- BaSr$_{4}$Al$_{5}$Sn (P$\bar{6}$m2): r2SCAN meta-GGA E above hull 30 meV/atom, energy of cohesion 3.17 eV/atom, DOS at the Fermi level 0.38 per eV per atom, bare electronic specific heat coefficient γ 9.7 mJ/(mol K²), crystal density 3.75 g cm⁻³, formation energy per atom including spin-orbit coupling -0.401 eV/atom
- Ba2CoSi2O7 (P-421m): r2SCAN+U Cv (T = 50 K) 47 J/(mol K), Cv (T = 100 K) 106 J/(mol K), Cv (T = 200 K) 175 J/(mol K), Cv (T = 298 K) 216 J/(mol K), Cv (T = 600 K) 269 J/(mol K), Cv (T = 1000 K) 287 J/(mol K)
- non-crystalline hafnium silicon oxynitride (Si/(Hf+Si) = 0.25, N/(N+O) = 0.16): r2SCAN+rVV10 (remark: a learned potential made the glass) vibrational entropy at room temperature 2.27 k_B per atom, E$_{ZPE}$ 76.8 meV/atom
- Ag$_{7}$Zn$_{3}$Ga$_{2}$ (Fmmm): r2SCAN meta-GGA E above hull 50 meV/atom, energy of cohesion 2.50 eV/atom, DOS at the Fermi level 0.28 per eV per atom, bare electronic specific heat coefficient γ 7.9 mJ/(mol K²), crystal density 9.28 g cm⁻³
- NiPd$_{4}$In$_{5}$ (P4/mmm): r2SCAN meta-GGA E above hull 35 meV/atom, energy of cohesion 3.78 eV/atom, DOS at the Fermi level 0.33 per eV per atom, bare electronic specific heat coefficient γ 7.8 mJ/(mol K²), crystal density 10.35 g cm⁻³
- Tl$_{3}$MnPu$_{2}$Se$_{6}$ (C2/m): r2SCAN+rVV10 E above hull 19 meV/atom, energy of cohesion 3.98 eV/atom, DOS at the Fermi level 0.27 per eV per atom, bare electronic specific heat coefficient γ 7.8 mJ/(mol K²), crystal density 8.10 g cm⁻³, formation energy per atom including spin-orbit coupling -1.099 eV/atom
- SrHfN$_{2}$ (P4/nmm): r2SCAN meta-GGA phonon entropy S$_{ph}$(50 K) 9.6 J/(mol K), phonon entropy S$_{ph}$(100 K) 32.0 J/(mol K), phonon entropy S$_{ph}$(200 K) 71.2 J/(mol K), phonon entropy S$_{ph}$(298 K) 100.8 J/(mol K), phonon entropy S$_{ph}$(600 K) 162.8 J/(mol K), phonon entropy S$_{ph}$(1000 K) 211.6 J/(mol K)
- VWFe$_{2}$ (P4/mmm): PBEsol+DMFT electronic specific heat coefficient 5.604 mJ/(mol K²)
- trigonal Cs$_{3}$Sb$_{2}$Cl$_{9}$ (P$\bar{3}$m1): r2SCAN+rVV10 phonon entropy S$_{ph}$(50 K) 150 J/(mol K), phonon entropy S$_{ph}$(100 K) 315 J/(mol K), phonon entropy S$_{ph}$(200 K) 526 J/(mol K), phonon entropy S$_{ph}$(298 K) 659 J/(mol K), phonon entropy S$_{ph}$(600 K) 899 J/(mol K), phonon entropy S$_{ph}$(1000 K) 1077 J/(mol K)
- Zr$_{3}$Cr$_{8}$Al (P1): r2SCAN meta-GGA E above hull 222 meV/atom, energy of cohesion 3.93 eV/atom, DOS at the Fermi level 0.71 per eV per atom, bare electronic specific heat coefficient γ 20.0 mJ/(mol K²), crystal density 6.06 g cm⁻³
- Sr$_{2}$Pd$_{3}$Ga$_{4}$Sn (P$\bar{4}$m2): r2SCAN meta-GGA E above hull 45 meV/atom, energy of cohesion 3.72 eV/atom, DOS at the Fermi level 0.49 per eV per atom, bare electronic specific heat coefficient γ 11.5 mJ/(mol K²), crystal density 7.11 g cm⁻³, formation energy per atom including spin-orbit coupling -0.669 eV/atom
- Al$_{2}$(CN$_{2}$)$_{3}$ (R$\bar{3}$c): r2SCAN meta-GGA Cv (T = 50 K) 10 J/(mol K), Cv (T = 100 K) 45 J/(mol K), Cv (T = 200 K) 118 J/(mol K), Cv (T = 298 K) 161 J/(mol K), Cv (T = 600 K) 219 J/(mol K), Cv (T = 1000 K) 246 J/(mol K)
- Sc8CoCu2 (P-1): r2SCAN meta-GGA E above hull 87 meV/atom, energy of cohesion 4.15 eV/atom, DOS at the Fermi level 0.86 per eV per atom, bare electronic specific heat coefficient γ 22.4 mJ/(mol K²), crystal density 4.02 g cm⁻³
- Mg2Mo3O8 (C2/m): PBEsol+DMFT electronic specific heat coefficient 6.28 mJ/(mol K²)
- V4GeC2 (R-3m): r2SCAN meta-GGA E above hull 96 meV/atom, energy of cohesion 5.89 eV/atom, DOS at the Fermi level 0.63 per eV per atom, bare electronic specific heat coefficient γ 10.36 mJ/(mol K²), crystal density 6.22 g cm⁻³
- ilmenite-type MgGeO3 (R-3): a learned potential, harmonic, on a structure that the potential relaxed and DFT didn't upper edge divided by lower edge of the lowest-frequency gap in the phonon spectrum computed with a machine-learning force field (1 without a gap) 1, ZPE (MLIP) 82.0 meV/atom, vibrational contribution to the entropy at T = 298 K (ML potential) 67.0 J/(mol K); vs lab value: MgGeO3 (phase not stated): standard entropy 70.5 J/(mol K) (298 K)
- NiIn: r2SCAN meta-GGA relative volume change upon formation from the pure elements -7.49 %, enthalpy of formation -43.0 kJ/mol, energy relative to the lowest-energy decomposition products -7.0 kJ/mol
- YMg$_{10}$Ag$_{2}$ (Fmmm): r2SCAN meta-GGA E above hull 19 meV/atom, energy of cohesion 2.17 eV/atom, DOS at the Fermi level 0.50 per eV per atom, bare electronic specific heat coefficient γ 15.3 mJ/(mol K²), crystal density 3.17 g cm⁻³
- YZrZn$_{2}$ (P4/mmm): r2SCAN meta-GGA E above hull 67 meV/atom, energy of cohesion 3.48 eV/atom, DOS at the Fermi level 0.66 per eV per atom, bare electronic specific heat coefficient γ 6.24 mJ/(mol K²), crystal density 6.33 g cm⁻³
- Sc$_{4}$Ir$_{2}$Pd (R$\bar{3}$m): r2SCAN meta-GGA E above hull 0.0 meV/atom, energy of cohesion 5.90 eV/atom, DOS at the Fermi level 0.51 per eV per atom, bare electronic specific heat coefficient γ 8.40 mJ/(mol K²), crystal density 8.44 g cm⁻³, formation energy per atom including spin-orbit coupling -0.964 eV/atom
- Mg$_{4}$AgGa$_{5}$ (P4/mmm): r2SCAN meta-GGA E above hull 77 meV/atom, energy of cohesion 2.48 eV/atom, DOS at the Fermi level 0.31 per eV per atom, bare electronic specific heat coefficient γ 7.4 mJ/(mol K²), crystal density 5.11 g cm⁻³
- Fe$_{6}$CoAl (Cmmm): r2SCAN meta-GGA E above hull 26 meV/atom, energy of cohesion 4.67 eV/atom, DOS at the Fermi level 0.40 per eV per atom, bare electronic specific heat coefficient γ 7.60 mJ/(mol K²), crystal density 7.35 g cm⁻³
- LaZn3Ga3 (P21/m): r2SCAN meta-GGA E above hull 65 meV/atom, energy of cohesion 2.78 eV/atom, DOS at the Fermi level 0.27 per eV per atom, bare electronic specific heat coefficient γ 4.48 mJ/(mol K²), crystal density 6.90 g cm⁻³
- paratellurite (TeO$_{2}$): r2SCAN meta-GGA Cv (T = 50 K) 12.9 J/(mol K), Cv (T = 100 K) 29.4 J/(mol K), Cv (T = 200 K) 49.5 J/(mol K), Cv (T = 298 K) 59.4 J/(mol K), Cv (T = 600 K) 69.9 J/(mol K), Cv (T = 1000 K) 72.9 J/(mol K); vs lab value: heat capacity 63.9 J/(mol K) (298 K)
- YAg$_{2}$Al$_{2}$ (I4/mmm): r2SCAN meta-GGA E above hull 71 meV/atom, energy of cohesion 3.73 eV/atom, DOS at the Fermi level 0.49 per eV per atom, bare electronic specific heat coefficient γ 5.80 mJ/(mol K²), crystal density 5.97 g cm⁻³
- CrB-type NbB (Cmcm): PBEsol+DMFT electronic specific heat coefficient 1.300 mJ/(mol K²); vs lab value: Sommerfeld coefficient 1.55 mJ/(mol K²)
- cubic Laves phase HfCr$_{2}$: PBEsol+DMFT electronic specific heat coefficient 4.599 mJ/(mol K²)
- LaFe$_{2}$Ge$_{2}$ (I4/mmm), -0.8% strain applied along the [100] axis: PBEsol+DMFT electronic specific heat coefficient 11.750 mJ/(mol K²); vs lab value: unstrained LaFe2Ge2 (I4/mmm): Sommerfeld coefficient 36 mJ/(mol K²) (from the heat capacity)
- Ni$_{2}$SbTe (P$\bar{6}$m2): r2SCAN, harmonic, at constant volume harmonic heat capacity at 298 K by r2SCAN 96.0 J/(mol K)
- Pu$_{2}$O$_{2}$Te (I4/mmm): r2SCAN meta-GGA E above hull 0.0 meV/atom, energy of cohesion 5.81 eV/atom, DOS at the Fermi level 0.46 per eV per atom, bare electronic specific heat coefficient γ 5.45 mJ/(mol K²), crystal density 10.58 g cm⁻³, formation energy per atom including spin-orbit coupling -2.903 eV/atom
- YAgO2 (P63/mmc): r2SCAN meta-GGA phonon entropy S$_{ph}$(50 K) 16.0 J/(mol K), phonon entropy S$_{ph}$(100 K) 38.8 J/(mol K), phonon entropy S$_{ph}$(200 K) 77.6 J/(mol K), phonon entropy S$_{ph}$(298 K) 108.4 J/(mol K), phonon entropy S$_{ph}$(600 K) 171.2 J/(mol K), phonon entropy S$_{ph}$(1000 K) 220.4 J/(mol K)
- Y$_{5}$TaN$_{6}$ (C2/m): r2SCAN, harmonic upper-to-lower edge frequency ratio of the lowest phonon band gap (r2SCAN, 1 if no gap) 1.09, r2SCAN ZPE 57.3 meV/atom, r²SCAN-calculated S$_{vib}$ at 298 K 252 J/(mol K)